Simulation summary

With PBEsol, we obtain for InAl2GaAs2Sb2 in Pm (-0.75% biaxial strain in the (010) plane) (remark: without LO-TO splitting) a highest Γ-point phonon frequency of 356 1/cm.
With r2SCAN+rVV10, we obtain for Ge3S2Se3Te in P3m1 (on the lattice of Hf3S2Se3Te) (remark: without LO-TO splitting) a highest Γ-point phonon frequency of 321 1/cm.
Experiment gives unstrained GeO2 (P3121) a highest zone-centre phonon of 960 cm⁻¹ (Raman). With rigid-ion Morse (force field), we obtain for alpha-quartz germanium oxide in P3121 (+3% biaxial strain in the (0001) plane) (remark: doubtful; without LO-TO splitting) a highest Γ-point phonon frequency of 1026 1/cm.
With PBEsol, we obtain for tetragonal In2GaAsSb2 in P-4m2 (at 4 GPa) (remark: without LO-TO splitting) a highest Γ-point phonon frequency of 232 1/cm.
Calculations on CdHgIn2F10 in P-1 (on the lattice of ZnHgIn2F10) with PBEsol (remark: without LO-TO splitting) yield a highest Γ-point phonon frequency of 558 1/cm.
Calculations on monoclinic SrZrAs2O8 in C2/m with HSE06 (remark: without LO-TO splitting) yield a highest Γ-point phonon frequency of 970 1/cm.
Calculations on orthorhombic ordered In0.5Al0.5BP2 in Pmm2 (at 5 GPa) with HSE06 (remark: without LO-TO splitting) yield a highest Γ-point phonon frequency of 702 1/cm.
Calculations on tetragonal CaLa2Ta2N6 in I4/mmm with r²SCAN (remark: without LO-TO splitting) yield a highest Γ-point phonon frequency of 776 1/cm.
With rVV10, we obtain for monoclinic C10H6B2F4N4 in C2/m (at 6 GPa) (remark: without LO-TO splitting) a highest Γ-point phonon frequency of 3445 1/cm.
Calculations on monoclinic V3MoS8 in Cm with r2SCAN+rVV10 (remark: without LO-TO splitting) yield a highest Γ-point phonon frequency of 442 1/cm.
With r²SCAN, we obtain for monoclinic Bi3InMo2O12 in C2/c (remark: without LO-TO splitting) a highest Γ-point phonon frequency of 907 1/cm.
With MACE-MPA-0 (machine-learned potential), we obtain for tetragonal MgFeNi2C in P4/mmm (-1.5% uniaxial strain along [100], other dimensions held) (remark: without LO-TO splitting) a highest Γ-point phonon frequency of 540 1/cm.
With PET-OMAD-S (machine-learned potential), we obtain for Hf2MoPt in Fm-3m (remark: without LO-TO splitting) a highest Γ-point phonon frequency of 189 1/cm.
With optB88-vdW, we obtain for tetragonal NbRh in P4/mmm (remark: without LO-TO splitting) a highest Γ-point phonon frequency of 214 1/cm.
With HSE06, we obtain for orthorhombic Li5NBr2 in Immm (remark: without LO-TO splitting) a highest Γ-point phonon frequency of 657 1/cm.
With PBEsol, we obtain for MnPt5 in Cmmm (-2% biaxial strain in the (010) plane) (remark: without LO-TO splitting) a highest Γ-point phonon frequency of 224 1/cm.
Measurements on BaO2 (I4/mmm) find a highest zone-centre phonon of 843 cm⁻¹ (powder, Raman). Calculations on orthorhombic barium dioxide in Immm with PBEsol (remark: without LO-TO splitting) yield a highest Γ-point phonon frequency of 884 1/cm.
In the lab, unstrained CuC2N3 (Cmcm) shows a highest zone-centre phonon of 2294 cm⁻¹ (powder, Raman and infrared spectroscopy). With HSE06+D3, we obtain for CuC2N3 in Cmcm (+2% biaxial strain in the (001) plane, other dimensions held) (remark: without LO-TO splitting) a highest Γ-point phonon frequency of 2491 1/cm.
With PBEsol, we obtain for chalcopyrite ZnSnN2 in I-42d (-0.5% biaxial strain in the (001) plane) (remark: without LO-TO splitting) a highest Γ-point phonon frequency of 644 1/cm.
With r²SCAN, we obtain for tetragonal Zr3SiO8 in I-42m (remark: without LO-TO splitting) a highest Γ-point phonon frequency of 847 1/cm.
With MACE-MPA-0 (machine-learned potential), we obtain for monoclinic Ni4InSb in C2/m (remark: without LO-TO splitting) a highest Γ-point phonon frequency of 195 1/cm.